Computed values

crystal  symmetry  case  functional  remark  highest-frequency Γ mode without LO–TO splitting [cm^-1]  measured
tetragonal Ga₂GeTe  I4̄2d  P = 4 GPa  GGA-PBEsol  without LO-TO splitting  310  -
MgMnC2O6  R-3  -1.5% biaxial strain in the (10-10) plane  PET-OMat-S (machine-learned potential)  without LO-TO splitting  1415  -
hexagonal AlTaTi  P6₃/mmc  -  PET-OMat-S (machine-learned potential)  without LO-TO splitting  340  -
cubic BaCaMgZn  F4̄3m  -  PET-OMat-S (machine-learned potential)  without LO-TO splitting  167  -
trigonal La₄O₂₄Pb₄Ti₇  P3  -  r²SCANh  without LO-TO splitting  805  -
tetragonal Ca₂Cl₂CuO₂  I4/mmm  -  r²SCAN  without LO-TO splitting  630  highest zone-centre phonon = 612.4 cm⁻¹ (powder, infrared absorption)
orthorhombic FeLi₄P₂  Immm  -  MACE-MPA-0 (machine-learned potential)  without LO-TO splitting  418  -
BaMnSiSe4  P21/m  -  r²SCAN+rVV10  without LO-TO splitting  457  -
cubic Ba₂LaO₆Sb  Fm3̄m  -  GGA-PBEsol  without LO-TO splitting  736  -
monoclinic CdMgS₂Se₂Zn₂  C2  ε_biax = -0.75% in the (001) plane  MACE-MPA-0 (machine-learned potential)  without LO-TO splitting  322  -
Rb2NaP  P63/mmc  -  HSE  without LO-TO splitting  176  -
tetragonal Cu₂HfMgTe₄  I4̄2m  -  WC  without LO-TO splitting  254  -
rhombohedral CdSSbSc  R3m  -  GGA-PBEsol  without LO-TO splitting  341  -
rhombohedral IrPt₃Rh₄  R3̄m  P = 1.5 GPa  r²SCAN  without LO-TO splitting  234  -
tetragonal As₂Ba₂MnO₂Zn₂  I4/mmm  ε_biax = -1% in the (001) plane  PET-OMat-S (machine-learned potential)  without LO-TO splitting  434  -
orthorhombic Ba₂CoO₆Ta  Immm  -  r²SCAN+U  has imaginary modes; without LO-TO splitting  781  -